Calculated properties

formula & symmetry & case & theory & remark & result & measured \\
\hline
B19 CdMg & - & - & DFT (r2SCAN) & - & spin polarisation of the current, negative for the minority spin 0.0 % & - \\
TaMo3 & P4/mmm & - & DFT-PBEsol & doubtful & density of states within about 0.2 eV of the Fermi level 0.512 states/eV per atom; mean Fermi velocity 6.815 10⁵ m/s & - \\
Ti2AlB & P63/mmc & - & MACE-MPA-0 (machine-learned potential) & - & shear modulus (Hill average) 51.71 GPa; Young's modulus (Hill average) 134.5 GPa; elastic constant C11 158.1 GPa; elastic constant C12 95.48 GPa; elastic constant C13 75.69 GPa; elastic constant C33 201.0 GPa & - \\
cubic perovskite CsCaF3 & Pm-3m & - & r²SCAN+rVV10 & - & volume 18 Å³ per atom & - \\
SbTh & Pm$\bar{3}$m, cubic & - & DFT (r2SCAN) & - & density 10.09 g/cm³; cohesive energy 5.18 eV/atom; states at Fermi level 0.498 per eV per atom & - \\
ThMnAsN & P4/nmm & - & r²SCAN+rVV10 & - & volume 19 Å³ per atom & - \\
NdTmSiO$_{5}$ & #14 & - & DFT (r2SCAN) & - & density 6.77 g/cm³; energy above competing phases 2 meV/atom & - \\
Au$_4$In$_3$Sn$_5$ & P$\bar{4}$m2, tetragonal & - & DFT (r2SCAN) & - & bulk modulus 72 GPa & - \\
ClSbSn$_2$ & R$\bar{3}$m, rhombohedral & - & DFT (r2SCAN) & - & formation energy -0.3 eV per atom & - \\
BrO$_2$Pb$_2$Tl & P4/nmm, tetragonal & - & HSE06+D3 & - & volume 23 Å³ per atom & - \\
AlBNP & R3m, rhombohedral & strained +3% in shear between [1$\bar{1}$00] and [0001] & PBE0@PBE & - & calculated smallest direct gap 3.180 eV & - \\
Al$_2$InO$_6$Sc & P$\bar{3}$m1, trigonal & - & TPSS & - & hole mass (harmonic mean over directions) 1.562 m_e & - \\
Li3CoAl & P4mm & - & DFT-PBE & - & volume 16 Å³ per atom & - \\
AuCN & P6mm & - & r²SCAN+D4 & - & formation energy 0.4 eV per atom & - \\
KLaS$_2$ & R$\bar{3}$m, rhombohedral & - & hybrid DFT (HSE06) & - & calculated band gap 3.3 eV & KLaS2 (R-3m): band gap = 3.82 eV (doped, band edge in photoluminescence excitation) \\
BaCrH$_6$Ru & Cc, monoclinic & - & DFT (r2SCAN) & - & largest altermagnetic splitting 0.74 eV; mean altermagnetic splitting 0.149 eV; lead of the best altermagnetic order over the best other 5.5 meV per magnetic atom & - \\
Fe$_4$N$_5$Zr & R3m, rhombohedral & - & DFT (r2SCAN) & - & density 5.55 g/cm³; energy above competing phases 68 meV/atom; cohesive energy 5.29 eV/atom & - \\
FeH$_2$O$_4$Si & Pm, monoclinic & - & r²SCAN+U & - & shear modulus 83 GPa; Young's modulus 212 GPa & - \\
CdGeN$_2$ & R$\bar{3}$m, rhombohedral & - & HSE06@PBE & - & calculated smallest direct gap 1.935 eV & - \\
tavorite-type FeHO$_5$S & - & - & DFT (r2SCAN) & - & net magnetic moment 0.0 μB per atom & - \\
ZnTe:Li ([Li] = 10^17.65 cm⁻³, growth temperature 600 °C, anion share 1) & - & - & VASP (PBEsol) & - & log10 of the holes per cm³ 18.46; acceptor level 0.0447 eV; log10 of the solubility per cm³ 20.29; supersaturation -0.692 eV & - \\
orthorhombic GeS & - & freestanding sheet, 3L & rev-vdW-DF2 & - & cleavage energy 0.5 J/m² & - \\
Ba$_2$Fe$_2$O$_5$ & Imma, orthorhombic & - & DFT (r2SCAN) & - & net magnetic moment 0.0 μB per atom & - \\
auricupride (AuCu$_3$) & - & - & DFT-PBE & - & density of states within about 0.4 eV of the Fermi level 0.292 states/eV per atom & - \\